Measurements on unstrained C4H9N5 (C2/c) find a volume of 8.69 Å³/atom (150 K, diffraction). Calculations on C4H9N5 (C2/c) (-1% biaxial strain in the (001) plane) with HSE06+D3 yield a mean atomic volume of 8 Å3/atom.

Calculations on MgCu5Zn2 (Immm) with DFT-r2SCAN yield a DOS at the Fermi level of 0.29 per eV per atom.